Measurements on Ag3Co(CN)6 (P-31m) find a bulk modulus of 6.5 GPa (295 K, high-pressure neutron powder diffraction). According to r2SCAN, Ag3Co(CN)6 (P-31m) has a shear modulus of 10.0 GPa, a Young's modulus of 26.6 GPa, a Poisson ratio of 0.32, a density of 3.14 g/cm³, a hydrostatic bulk modulus of 8.2 GPa and a universal anisotropy index of 20.
At the r2SCAN level, CrMn₂B₆ (No. 71) shows a shear modulus of 246 GPa, a Young's modulus of 591 GPa, a Poisson ratio of 0.20, a density of 5.70 g/cm³, a hydrostatic bulk modulus of 326 GPa and a universal anisotropy index of 0.20.